DFT results

With DD-RSH-CAM, we obtain for Cs$_5$K$_3$S$_2$Se$_2$ (Cm, no. 8) (ε_[100] = +2.4%, uniaxial) a calculated band gap of 3.98 eV. With r2SCAN shifted to the HSE06 gap, we obtain for Cu$_2$MnSnTe$_2$S$_2$ (C2, no. 5) a calculated onset above band gap of 0.03 eV, an onset of direct absorption at 10 per μm of 1.59 eV, a direct absorption at 589 nm of 17 per μm and an efficiency of an ideal solar cell 0.5 μm thick by direct absorption of 30.1 %. With r²SCAN, we obtain for Ca$_2$MgPd$_4$Sb$_3$ (P-4m2, no. 115) a width of hyperbolic range of 0.00 eV and a mean interband ε2 from 800 to 2500 nm of 28. With r²SCAN, we obtain for CdAlAsSe (Pmn2$_1$, no. 31) a density of 4.79 g/cm³, an energy above competing phases of 0 meV/atom and a cohesive energy of 3.21 eV/atom. Calculations on Y$_2$MoTe$_3$O$_{12}$ (Pnma, no. 62) with r2SCAN+rVV10 yield a field gradient Vzz (Y) of 5.43 ×10²¹ V/m², a field gradient's asymmetry (Y) of 0.15, a field gradient Vzz (Mo) of -7.36 ×10²¹ V/m², a field gradient's asymmetry (Mo) of 0.73, a quadrupole coupling size (Mo) of 3.92 MHz and a highest NQR line (Mo) of 1.08 MHz. Calculations on Sc2Fe3Ir (R-3m) with HSE (remark: doubtful; without LO-TO splitting) yield a highest zone-center phonon of 326 cm-1. Calculations on Co$_3$AgAl$_4$ (Im-3m, no. 229) with GGA-PBEsol yield a magnetic moment of 0.14 μB/atom. With r²SCAN, we obtain for BaZn$_2$O$_3$ (Immm, no. 71) a lattice thermal conductivity along a at 300 K by the Boltzmann equation in r2SCAN of 4.30 W/(m K), a lattice thermal conductivity along b at 300 K by the Boltzmann equation in r2SCAN of 3.98 W/(m K), a lattice thermal conductivity along c at 300 K by the Boltzmann equation in r2SCAN of 3.90 W/(m K), a free path beyond which half of the heat is carried at 300 K by the Boltzmann equation in r2SCAN of 18.7 nm, a mean lattice thermal conductivity with one isotope of each element at 300 K by the Boltzmann equation in r2SCAN of 4.08 W/(m K) and a share of the heat-carrying phonons' scattering that is by four-phonon collisions at 300 K by the Boltzmann equation in r2SCAN of 8.2 %. With r²SCAN, we obtain for YCuZnAs2 (P3m1) a nearest neighbours (Cu–As) of 2.47 Å, a nearest neighbours (Zn–As) of 2.47 Å and a nearest neighbours (Y–As) of 2.85 Å. With r2SCAN+rVV10, we obtain for KNa$_2$Ag$_2$Br$_5$ (C2/m, no. 12) an energy above hull of 26 meV/atom, a cohesive energy of 2.96 eV/atom and a density of 4.42 g/cm³. Calculations on LaMoF6 (C2/m) with r2SCAN+U yield an effective density of valence states at 300 K of 3.2e+20 per cm³, a distance to the next valence band of its spin of 0.02 eV and a distance to the valence top of the other spin of 2.87 eV. With optB86b-vdW, we obtain for PbSn (R-3m, no. 166) a density of states within about 0.2 eV of the Fermi level of 0.192 states/eV per atom. With GGA-PBEsol, we obtain for P incorporated on the Si sublattice (P$_{Si}$) (site 3 of 4) in Ge$_5$Si$_2$ (Cm, no. 8) (1/12 substitution) a calculated gap between filled and empty levels of 0.000 eV. Calculations on a H–H defect pair (H$_{i}$–H$_{i}$) in sphalerite zinc(II) selenide with HSE yield a transition level above valence band (+2/0) of 0.17 eV and a transition level below conduction band (+2/0) of 2.24 eV. Calculations on Heusler Co$_2$VGa with BLYP yield a magnetic moment of 0.50 μB/atom. Experiment gives it a saturation moment per atom of 0.487 μB (L2_1). With r2SCAN+rVV10, we obtain for amorphous HfSiAlON (26 at.% Hf, 10.9 at.% Si, 1.9 at.% Al, 30.6 at.% O and 30.6 at.% N) (remark: a learned potential made the glass) a mean Born charge (Al) of 3.03 e, a mean Born charge (Hf) of 4.68 e, a mean Born charge (N) of -2.93 e, a mean Born charge (O) of -2.45 e and a mean Born charge (Si) of 3.44 e. Calculations on the inner-shell 1s electrons of B atoms in Y$_2$B$_3$C$_2$ (Cmmm, no. 65) (reference: ZrB2, in space group 191) with r²SCAN yield a binding energy from the Fermi level of 187.67 eV, a binding energy shift of -0.23 eV, an initial state part of the shift of -0.25 eV and a screening part of the shift of 0.02 eV. Calculations on Ta$_3$Al (Cmcm, no. 63) with r²SCAN yield a volume of 17.3 Å³/atom. With rev-vdW-DF2, we obtain for ScSCl (Pmmn) a bulk modulus of 32 GPa. With GGA-PBEsol, we obtain for Ba$_2$MnO$_3$ (P-3m1, no. 164) a volume of 17.0 Å³/atom. Experimentally, Ba2MnO3 (Cc) has a volume of 17.88 Å³/atom (diffraction). Calculations on Hf4ZnSnN2 (P-6m2) with r²SCAN yield an electrons per atom (filled shells, Hf 5d) of 2.9, a band centre from the Fermi level (filled shells, Hf 5d) of -3.14 eV, an electrons per atom (filled shells, Zn 3d) of 9.9, a band centre from the Fermi level (filled shells, Zn 3d) of -7.09 eV, an electrons per atom (filled shells, Sn 5s) of 1.3 and a band centre from the Fermi level (filled shells, Sn 5s) of -8.21 eV. With r2SCAN+rVV10 and r2SCAN, we obtain for AlPSe$_3$S (P1, no. 1) a strongest Raman line of 268 cm-1, a strongest Raman line percent of area of 27, a strongest Raman line efficiency of 1900 ×10⁻⁹ per cm per sr, a total Raman efficiency of 6900 ×10⁻⁹ per cm per sr and a mean electronic permittivity of 5.80. With perturbation theory (r2SCAN), we obtain for Fe2TiSi (Fm-3m) (temperature: 900, bands: hse06, carriers: holes, doping: 19) an electronic permittivity, as AMSET was given it of 25.5. Calculations on Hf2MnFe (P4/mmm) with r²SCAN yield a permittivity at 633 nm (ε1) of 1.4 and a permittivity at 633 nm (ε2) of 9.1.